Formula  Symmetry  Case  lab value  Functional  Remark  Result
KIrIn₃  Pm3̄m  -  -  r2SCAN  -  states at the Fermi level per eV per atom of its element (Ir 5d) 0.88; states at the Fermi level per eV per atom of its element (In 5s) 0.029; states at the Fermi level per eV per atom of its element (In 5p) 0.62
Fe₃Ir  P6₃/mmc  -  -  r2SCAN  -  mean Bader charge (Fe) 0.40 e; mean Bader charge (Ir) -1.20 e
NiRh₂O₄  I4₁md  -  -  r2SCAN+U  -  energy above hull 50 meV/atom; density 7.08 g/cm³
Nb₄MnSi  P4/mcc  -  -  r2SCAN  -  elastic constant (C11) 275 GPa; elastic constant (C12) 152 GPa; elastic constant (C13) 113 GPa; elastic constant (C33) 301 GPa; elastic constant (C44) 103 GPa; elastic constant (C66) 94.9 GPa
LaAgOTe  P4/nmm  -  -  r2SCAN  -  bulk over shear modulus 2.06; longitudinal sound speed 3.92 km/s; transverse sound speed 2.13 km/s; mean sound speed 2.38 km/s; Debye temperature 251 K; minimum lattice thermal conductivity 0.57 W/(m K)
CaP₂N₄  Cc  hole transport  -  HSE06 with spin–orbit coupling  -  highest power factor over relaxation time (300 K) 15 ×10¹⁰ W/(m K² s); highest power factor over relaxation time (600 K) 32 ×10¹⁰ W/(m K² s); highest power factor over relaxation time (900 K) 40 ×10¹⁰ W/(m K² s)
La₃Cu₂Ag₄  C2/m  -  -  r2SCAN  -  electrons per atom (filled shells, La 5d) 2.3; band centre from the Fermi level (filled shells, La 5d) -2.08 eV; electrons per atom (filled shells, La 4f) 0.2; band centre from the Fermi level (filled shells, La 4f) -1.84 eV; electrons per atom (filled shells, Cu 3d) 9.7; band centre from the Fermi level (filled shells, Cu 3d) -2.82 eV
GaIn₅P₃Sb₃  Pmm2  -  -  SevenNet-l3i5 (machine-learned potential)  -  volume 30.1 Å³/atom
Hf₂Se  P6₃/mmc  -  -  r2SCAN  -  energy of formation -0.93 eV/atom
amorphous Si₀.₃₃₃₃O₀.₆₆₆₇  -  As at the O position (AsO)  -  HSE06  this method missed its lab check; a learned potential made the glass; HSE06 spreads holes too much in silica  standard deviation over sites of the vertical level above valence band (charge +1 to 0) 0.75 eV; standard deviation over sites of the vertical level above valence band (charge 0 to +1) 0.13 eV; standard deviation over sites of the vertical level above valence band (charge 0 to -1) 0.07 eV; standard deviation over sites of the vertical level above valence band (charge -1 to 0) 0.23 eV
RhTeCl  C2/m  -  -  r2SCAN+rVV10  -  isochoric specific heat at 298 K 0.265 J/(g K)
C₉H₇ClN₂S₂  P2₁  -  -  HSE06  -  calculated least direct gap 2.49 eV; calculated band gap with spin-orbit coupling 2.47 eV
Ag2ZnSiS4  Pmn21  -  -  r2SCAN  -  rms displacement along one axis at 298 K (Ag) 0.166 Å; rms displacement along one axis at 298 K (Zn) 0.121 Å; rms displacement along one axis at 298 K (Si) 0.095 Å; rms displacement along one axis at 298 K (S) 0.110 Å
skutterudite RhAs₃  -  -  -  MS2  -  isotropic shear modulus 84.0 GPa; isotropic Young's modulus 207 GPa; isotropic Poisson's ratio 0.235; elastic constant C11 251 GPa; elastic constant C12 70.6 GPa; elastic constant C13 70.6 GPa
AlSiCN  P3m1  (112̄0) plane strained biaxially by -1.5%  -  PBEsol+D3(BJ)  -  energy relative to the unstrained cell 6.830 meV/atom; mean in-plane stress, positive in tension -7.135 GPa
Ba₂PtZn₃  Fmmm  -  -  r2SCAN  -  colour CIELAB (L*) 81; colour CIELAB (a*) -2; colour CIELAB (b*) 17; colour CIELAB (C*) 17
Be3P2Se2  I41/amd  (103) surface  -  r2SCAN+rVV10  -  surface energy 1.00 J/m2
MgPtGa₆  C2/m  -  -  r2SCAN  -  resistivity times mean free path along worst axis 15.1 ×10⁻¹⁶ Ω m²
Hf2Pd3Cu4  C2/m  -  -  r2SCAN  -  reflectance (450 nm) 51 %; reflectance (550 nm) 49 %; reflectance (633 nm) 48 %; reflectance (650 nm) 48 %
gamma-Fe₂SiO₄  Fd3̄m  -  shear modulus = 73.6 GPa (ultrasonic interferometry); Fe2SiO4 (Pnma): Young's modulus = 141 GPa (296 K, from the bulk modulus and Poisson's ratio measured by Chung)  r2SCAN+U  -  shear modulus 70 GPa; Young's modulus 187 GPa
C₈H₇BaNO₅  P1̄  -  -  r2SCAN+rVV10 shifted to the HSE06 gap  -  onset of direct absorption at 1 per μm 3.86 eV; calculated onset above band gap 0.09 eV; onset of direct absorption at 10 per μm 3.94 eV; direct absorption at 589 nm 0.00 per μm; efficiency of an ideal solar cell 0.5 μm thick by direct absorption 0.2 %
CuAs₂O₆  P4₂/mnm  -  -  HSE06  -  calculated band gap 1.22 eV
NbO(AsO₄)  P4/n  -  -  derived from HSE06, and from the study of self-trapping (r2SCAN, with the carrier's self-interaction removed), with any spin-orbit correction  -  calculated band gap, with any spin-orbit shift, less the depth of the self-trapped electron's level 4.08 eV
Cs₂CuCl₄  Pnma  -  -  HSE06+D3  -  energy of formation -1.66 eV/atom
BaScZn₄  P6/mmm  -  -  r2SCAN  -  width of hyperbolic range 0.00 eV; mean interband ε2 from 800 to 2500 nm 32
SnGe₂O₆  Ima2  -  -  r2SCAN  -  lowest optical phonon at the zone centre (negative if imaginary) -90.27 cm⁻¹
Ta₂Ni₄Ir₃Se  I4̄m2  -  -  r2SCAN+rVV10  -  density 14.41 g/cm³; energy above competing phases 26 meV/atom; cohesive energy 6.68 eV/atom; states at Fermi level 0.33 per eV per atom
YGaS3  Ama2  Ga vacancy, in the growth that favours it most  -  r2SCAN+rVV10 with HSE06 band edges  further charges may be stable  formation energy with Fermi level at valence band top (charge -3) 7.59 eV
Ca₂LaYGa₄Si₄  C2/m  -  -  r2SCAN  -  mean distance from the Ga site to its 3 nearest neighbours 2.401 Å
K₃CuNi₂F₉  C2/m  -  -  r2SCAN+U  -  quadrupole coupling size (Ni) 4.92 MHz; highest NQR line (Ni) 2.46 MHz
Hf₂ZrVMn₂Si₄  Cm  +0.8% [010] uniaxial strain  -  r2SCAN  doubtful: the average over energy may be far from the value at the Fermi level itself, and can even change the other way  density of states within about 0.2 eV of the Fermi level 0.627 states/eV per atom
GaAl₂PBi₂  Imm2  -  -  r2SCAN  -  calculated band gap 0.00 eV